formula & symmetry & case & method & result & measured \\
\hline
RhZn4Ga & C2/c & - & r2SCAN & 4p orbital population per Ga atom (occupied states) 3.1; occupied Ga 4p band center relative to the Fermi level -4.19 eV & - \\
(100) orthorhombic AlAu surface & No. 62 & 6.2 Å thick film & PBEsol & E$_{vac}$ − E$_{F}$ 4.36 eV & - \\
monoclinic ordered Mg$_{0.5}$Cd$_{0.5}$S & No. 8 & - & HSE06 & computed E$_{gap}$ 3.16 eV & - \\
triclinic C$_{2}$H$_{6}$KO$_{10}$P$_{2}$V$_{2}$ & No. 2 & - & r²SCAN+U+rVV10 & conduction-band effective mass at 5° from the c axis 10 m_e & - \\
rhombohedral FeAlB$_{2}$O$_{6}$ & No. 148 & - & GW (G₀W₀@r²SCAN) & computed E$_{gap}$ 4.07 eV & - \\
hexagonal Laves phase Fe$_{2}$Hf & - & - & r2SCAN & magnetization M 1.23 Bohr magnetons per atom & Fe2Hf (Fd-3m): saturation moment per atom 1.12 μB (4.2 K, saturation magnetization) \\
BiCuO2 & C2/m & - & r2SCAN & V/N 17.2 Å³ per atom & - \\
trigonal PaP$_{2}$O$_{6}$F$_{2}$ & No. 164 & - & r²SCAN+rVV10 shifted to the HSE06 gap & direct absorption edge (α = 1 μm⁻¹) 3.92 eV; computed absorption threshold measured from the band-gap energy 0.35 eV; direct absorption edge (α = 10 μm⁻¹) 7.73 eV; direct optical absorption coefficient α at λ = 589 nm 0.00 per μm; ideal solar cell efficiency η (thickness L = 0.5 μm, direct absorption) 0.2 % & - \\